Computed values

Within r²SCAN, CsBa2(N3)5 (space group Pnma) is found to have a ΔE_f of -0.2 eV/atom.

C6H6N2O (space group P21/c) was studied in r²SCAN+rVV10, where its ΔE_f equals -0.2 eV/atom.

Within r²SCAN+rVV10, B2 RhGa is found to have a ΔE_f of -0.7 eV/atom. Experiment gives RhGa (Pm-3m) a formation enthalpy of -146 kJ/mol (by direct synthesis calorimetry).

Mo2GeSn (space group R-3m) was studied in TM (remark: doubtful: it includes the strain energy of another functional's geometry), where its ΔE_f equals 0.8 eV/atom.

Within mBEEF, Cd3ZnTe2Se2 (space group Cm) (P1 order with 50% unlike pairs) (remark: doubtful: it includes the strain energy of another functional's geometry) is found to have a ΔE_f of -0.6 eV/atom.

Within WC, Ba4Zr3PbO12 (space group Im-3m) is found to have a ΔE_f of -3.0 eV/atom.

TiMo3Si8 (space group Pm) was studied in MS-B86bl (remark: doubtful: it includes the strain energy of another functional's geometry), where its ΔE_f equals -0.4 eV/atom.

CaMnSn (space group P-62m) was studied in r²SCAN, where its ΔE_f equals -0.5 eV/atom.

Within r²SCAN, MgNbCo2 (space group P4/mmm) is found to have a ΔE_f of 0.0 eV/atom.

1T-Gd2CCl2 (space group P-3m1) was studied in r²SCAN+rVV10, where its ΔE_f equals -1.8 eV/atom.

Within r²SCAN, BaPt2S3 (space group P41212) is found to have a ΔE_f of -1.2 eV/atom.

Within r²SCAN+rVV10, KNa5(C2O4)3 (space group P-1) is found to have a ΔE_f of -1.7 eV/atom.

Within r²SCAN, Y3Co2Sn7 (space group Cmmm) is found to have a ΔE_f of -0.4 eV/atom.

Ba3Al2Ge2 (space group C2/m) was studied in r²SCAN, where its ΔE_f equals -0.5 eV/atom.

Rh4As4Te3S (space group Cm) was studied in r²SCAN, where its ΔE_f equals -0.5 eV/atom.

Within r²SCAN+rVV10, K2PbPaS4 (space group P2/m) is found to have a ΔE_f of -1.5 eV/atom.

Within WC, KScTi2O6 (space group C2/c) (remark: doubtful: it includes the strain energy of another functional's geometry) is found to have a ΔE_f of -3.1 eV/atom.

LaHfAu2Ga2 (space group P-6m2) was studied in r²SCAN, where its ΔE_f equals -0.7 eV/atom.

Within GGA-PBEsol, ScSbNi2O6 (space group R3) (remark: not the ground state) is found to have a ΔE_f of -1.7 eV/atom.

Y6ScGaN8 (space group P2/m) was studied in SCAN (remark: doubtful: it includes the strain energy of another functional's geometry), where its ΔE_f equals -1.8 eV/atom.

Within r²SCAN, Ca4YAg5 (space group P4/mmm) is found to have a ΔE_f of -0.3 eV/atom.

CsKNa2Te2 (space group P4mm) was studied in r²SCAN+rVV10, where its ΔE_f equals -1.2 eV/atom.

Within r²SCAN+D3(BJ)-ATM, Li4OI2 (space group I4/mmm) is found to have a ΔE_f of -1.7 eV/atom.

ZnSnPAs (space group I212121) was studied in DFT-LDA (remark: doubtful: it includes the strain energy of another functional's geometry), where its ΔE_f equals -0.2 eV/atom.